Simulation summary

1. mackinawite (iron(II) sulfide) (P4/nmm), two-dimensional structure, 3-layer: rVV10 (remark: doubtful) cleavage energy 0.51 J/m²
2. L12 ScGa3 (Pm-3m): PBE volume 17.5 Å³ per atom; vs experiment: volume = 17.17 Å³/atom (diffraction)
3. MnNaO6Pd2 (C2): r2SCAN+U density 4.88 g/cm³
4. Ca3H2Si (Pnma): r2SCAN electronic permittivity by r2SCAN 10.36
5. HfSeTe, substitutional antimony impurity at the tellurium site in a sheet, 1/12 substitution: PBEsol lattice constant a 3.780 Å, height between the outermost atoms 3.446 Å, mean distance from the doped site to its 3 nearest neighbours 2.900 Å, change in area per atom -0.817 %
6. PtRa4Se3 (Pm-3m): r2SCAN electronic permittivity 5.71
7. CsHgBr3 (Pm-3m): PBEsol lowest optical phonon at the zone centre (negative if imaginary) 28.42 cm⁻¹
8. Sb7As5O18 (Pc): r2SCAN, on the structure from HSE06+D3 electronic permittivity in r2SCAN 4.43
9. CHN2Cl2 (P-1): r2SCAN+D4 volume 16.1 Å³ per atom
10. smithsonite (zinc carbonate) (R-3c): r2SCAN hole mass (harmonic mean over directions) 1.678 m_e
11. B4C3 (R-3m): PET-OMat-S+D3(BJ) (machine-learned potential) formation energy 0.24 eV per atom
12. stishovite (silica) (P42/mnm), -2.4% [110] uniaxial strain: PBEsol lowest optical phonon at the zone centre (negative if imaginary) 211.5 cm⁻¹, mean lattice thermal conductivity at 300 K 97.68 W/(m K), lattice thermal conductivity across the c axis at 300 K 82.17 W/(m K), lattice thermal conductivity along the c axis at 300 K 128.7 W/(m K), mean lattice thermal conductivity at 300 K with a single isotope of each element 100.1 W/(m K); vs experiment: unstrained SiO2 (P42/mnm): thermal conductivity = 80 W/(m K) (single crystal, 295 K, time-domain thermoreflectance)